DFT results

crystal  space group  case  theory  calculated bandgap [eV]  observed
chlorine(VII) oxide (Cl2O7)  #15  -  r2SCAN+D4  4.67  -
Si7C  #8  -  LDA  0.00  -
In2GeSiO7  #8  +1.2% biaxial strain in the (010) plane  PBE  2.15  -
cubic boron monophosphide  -  -  HSE06  2.08  band gap 2.0 eV (300 K)
CaMnO2  #227  -  HSE06  3.94  -
GaBr3  R-3c  -  HSE06@PBE  1.59  -
graphite (C)  P63/mmc  -  r2SCAN  0.00  band gap 0.0 eV (graphite, 0 K)
Ce2Ir6Zn11  #166  -  PBE  0.00  -
LiCuZrS3  #36  -  HSE06  1.42  -
ordered GaSe0.25S0.75  #156  -  HSE06  2.24  -
HfSiC2  R3m  +2% uniaxial strain along [0001]  HSE06@PBE  2.03  -
Na3Fe5O8  #81  -  r2SCAN+rVV10  0.39  -
SrAlSiN3  P21  -  r2SCAN  3.88  -
aluminum fluoride oxide (AlOF)  #31  -  r2SCAN  5.39  -
Pa2UGe  #123  -  r2SCAN  0.00  -
Sr3O(O2)2  #12  -  DD-r2SCANH with spin-orbit coupling  6.50  -
YNiSb  #216  at 1.5 GPa  GW (G₀W₀@PBE)  0.89  -
Cs2AgSb  #63  start: HSE06  GW (G₀W₀@HSE06)  2.27  -
bismuth tellurium iodide (BiTeI)  #156  -  HSE06  1.60  band gap 0.36 eV (trigonal polar layered, optical spectroscopy)
Mg2Si  Fm-3m  +3% uniaxial strain along [001], other dimensions held  HSE03  0.40  unstrained Mg2Si (antifluorite, Fm-3m): band gap 0.77 eV (0 K, indirect)
Ba2Ca2Ni3C5  #12  -  r2SCAN  0.00  -
KCeIO6  #149  -  HSE06  3.72  -
KBaYCl6  P-6  -  r2SCANh  5.63  -
lithium zinc orthosilicate (Li2ZnSiO4)  #20  -  HSE06  5.88  -